Simulation summary

BiBr$_3$ (Immm); r2SCAN+D4; effective hole mass m$_h$* along the direction of smallest mass: 0.25 m_0; hole effective mass in the heaviest direction: 2.47 m_0; vertical energy spacing from the valence band edge to the next band below: 0.62 eV; mean valence-band hole mass parallel to the layers: 0.44 m_0
K$_4$BaO$_3$ (I$\bar{4}$m2); HSE06; cell volume per atom: 23 A^3/atom
TiSiC$_2$ (P$\bar{4}$m2); PET-MAD-S 1.6 (machine-learned potential); softest optical mode frequency at q = 0 (negative if unstable): 293.2 cm^-1
Föppl-structure LiO, at 6 GPa; BLYP+D3(BJ); cell volume per atom: 7 A^3/atom; vs experimental value: LiO (P63/mmc) at ambient pressure: volume 8.37 Å³/atom (diffraction)
rock-salt PbSe; GGA-PBEsol; ν (Hill average): 0.264; polycrystalline P-wave velocity: 3.350 km s⁻¹; aggregate shear-wave velocity V$_S$: 1.897 km s⁻¹; Debye temperature Θ$_D$ from the average sound velocity: 205.8 K; vs experimental value: Poisson's ratio 0.291 (isotropic average of measured elastic constants), longitudinal speed of sound 3220 m/s (NaCl type), transverse speed of sound 1750 m/s (300 K, ultrasonic pulse-echo), Debye temperature 138 K (cubic, single crystal)
Tl$_4$BSe$_3$Cl (R3m); r²SCAN; optical dielectric constant calculated with r2SCAN: 6.66
TiNbO$_4$ (Cmmm); r²SCAN; D$_{calc}$: 5.08 g/cm3; energy relative to the most stable decomposition products: 20 meV/atom; atomization energy per atom: 6.79 eV atom⁻¹; electronic density of states at the Fermi level N(E$_F$): 0.36 per eV per atom
Mg$_2$Ti$_2$CO$_3$ (R$\bar{3}$m); GGA-PBEsol; ΔE$_f$: -2.3 eV atom⁻¹
KPrSiS$_4$ (P2$_1$); HSEsol; D$_{calc}$: 3.15 g/cm3; energy relative to the most stable decomposition products: -51 meV/atom; vs experimental value: KPrSiS4 (monoclinic): density 3.161 g/cm³ (single crystal, X-ray density)
Rh$_3$Sn (P6$_3$/mmc); r²SCAN; incompressibility: 223 GPa
ScTiCN (R3m); PBEsol with the coupling to phonons; Sommerfeld coefficient: 1.31 mJ/(mol K²)
ordered Rb$_{0.75}$K$_{0.25}$Cl (Pm$\bar{3}$m); GGA-PBE; m$_h$* (harmonic average over directions): 1.832 m_0; Voigt–Reuss–Hill shear modulus: 8.44 GPa; modulus of elasticity (Hill average): 21.48 GPa; maximum phonon frequency at Γ (simulation cell): 130.3 cm^-1; energy of mixing ΔE$_{mix}$ (reference states: KCl and RbCl, both in space group Fm$\bar{3}$m): 6.078 meV/atom; ν (Hill average): 0.273; vs experimental value: Rb0.75K0.25Cl (alloy, rock salt, Fm-3m): shear modulus 7.92 GPa (300 K, Hill average from single-crystal stiffnesses, resonance), Poisson's ratio 0.293 (300 K, Hill average from single-crystal stiffnesses, resonance)